First-principles data

* FeSbOF₆ (Cc): r²SCAN+U ρ_calc 3.78 g/cc, E_compound − E_competing phases 23 meV/atom
* AlInSb₂O₈ (C2/c): PBE0 net spin moment 0.00 Bohr magnetons per atom
* GeBi₂Sb₂Se₇ (P3m1): rVV10 average volume per atom 28.1 A^3/atom
* YbAl2Ge2 (P-3m1): r²SCAN shear modulus 44.5 GPa, E 110 GPa
* Ga₂Mg₄O₇ (P6₃/mmc): HSE06@PBE calculated minimum vertical band gap 4.333 eV
* face-centered cubic K: GGA-PBEsol ρ(300 K) 5.2 micro-ohm cm; vs measured: K (Im-3m): resistivity = 6.15 μΩ cm (273 K)
* CdI2-type PdTe₂: GGA-PBE minimum optical phonon frequency ω_min at the Γ point (imaginary modes negative) 77.28 cm-1
* AlMoWTa (F4̄3m): EAM (force field) minimum optical phonon frequency ω_min at the Γ point (imaginary modes negative) 148.6 cm-1
* PdBe₂S₃ (P4₂/mmc): r²SCAN, on the structure from HSEsol, of the electrons alone, at long wavelengths r2SCAN refractive index 2.706, Δn (r2SCAN) 0.098
* Si co-doped with Ga (10^19.1 cm⁻³) and Sn (10^20 cm⁻³) and grown at 900 °C: r²SCAN (remark: an upper limit) log₁₀ of the charge carried by compensating defects in e per cm³ 12
* VNiAc₂O₆ (R3̄), transition: Curie: r²SCAN+U fit to orders TC^MFA (total-energy mapping) 98 K, Curie–Weiss temperature ΘCW from exchange parameters fitted to magnetic orderings 57 K, spin-wave bandwidth from exchange constants fitted to magnetic orderings 81 meV, Dsw (energy-mapping method) 39 meV Å²
* perovskite TiMnO₃: r²SCAN+U max. atomic moment 4.19 μB, net magnetization 0.00 T, min(E_non-FM) − EFM -19 meV per magnetic atom; vs measured: TiMnO3 (R-3): ordered moment = 4.529 μB (for Mn, 5 K, neutron powder diffraction)
* Co₆H (C2/m): r²SCAN average volume per atom 9.6 A^3/atom
* GaPdCa (Pnma): r²SCAN shear modulus 18 GPa, E 49 GPa
* ZrBaO₃ (I4/mcm): SevenNet-l3i5+D3(BJ) (machine-learned potential) average volume per atom 15.1 A^3/atom; vs measured: ZrBaO3 (Pm-3m): volume = 14.73 Å³/atom (diffraction)
* Li10Ti3Si2O15 (Cc): r²SCAN ρ_calc 2.68 g/cc, cohesive energy Ec 5.50 eV/atom
* OsSb₂ (Pnnm): r²SCAN ρ_calc 11.07 g/cc, E_compound − E_competing phases -61 meV/atom, cohesive energy Ec 4.46 eV/atom; vs measured: density = 11.31 g/cm³ (loellingite)
* α-Ti₃C₂Si: PET-OMAD-S (machine-learned potential) GH 132.0 GPa, Young's modulus (Voigt–Reuss–Hill average) 318.8 GPa, c11 332.8 GPa, c12 101.0 GPa, c13 106.7 GPa, c33 340.0 GPa; vs measured: shear modulus = 139 GPa, Young's modulus = 340 GPa (298 K)
* AlB2-type MgB₂ (P6/mmm): LDA minimum optical phonon frequency ω_min at the Γ point (imaginary modes negative) 347.7 cm-1
* TiRaO₃ (Pma2): r²SCANh ΔHf -3.21 eV/atom
* L12 Al₃Y: r²SCAN ρ(300 K) 8.2 micro-ohm cm
* CaSrNCl (Imma): HSE calculated energy gap 2.45 eV
* Al₂InN₂As (I4̄m2): PET-OMat-S (machine-learned potential) minimum optical phonon frequency ω_min at the Γ point (imaginary modes negative) 122.7 cm-1
* KBaP (F-43m), temperature: 300, doping: 20: scattering in proportion to the density of states in r²SCAN with spin-orbit coupling thermopower at 300 K for electron doping of 10²⁰ cm⁻³ in the DOS scattering model -52 μV/K, S (p = 10²⁰ cm⁻³, T = 300 K, τ⁻¹ ∝ DOS) 284 μV/K
* LaTiNbO6 (R3): HSE calculated energy gap 3.62 eV
* CoNiF₆ (P2₁/c): r²SCAN+U ρ_calc 4.29 g/cc, E_compound − E_competing phases 17 meV/atom
* AlCu₂BS₄ (Pc): HSE calculated minimum direct band gap 3.48 eV
* IrRu₃Mg₂Si₂ (P4̄m2): r²SCAN net spin moment 0.00 Bohr magnetons per atom
* Na₇O₂Cl₃ (I4/mmm): HSE calculated minimum direct band gap 3.58 eV
* Pd₂FeNaO₆ (C2/m): r²SCAN+U net spin moment 0.00 Bohr magnetons per atom
* In₄Sr₆N₅ (Cmmm): a learned potential, which relaxed it where DFT didn't volume after relaxation with a machine-learning potential only 21.46 A^3/atom, formation energy ΔEf predicted by a machine-learned interatomic potential (MLIP) for its own relaxed structure -0.484 eV/atom, energy above the convex hull after relaxation with a machine-learned potential alone 71 meV/atom
* Li₇O₂F₃ (P3m1): r²SCAN ΔHf -2.53 eV/atom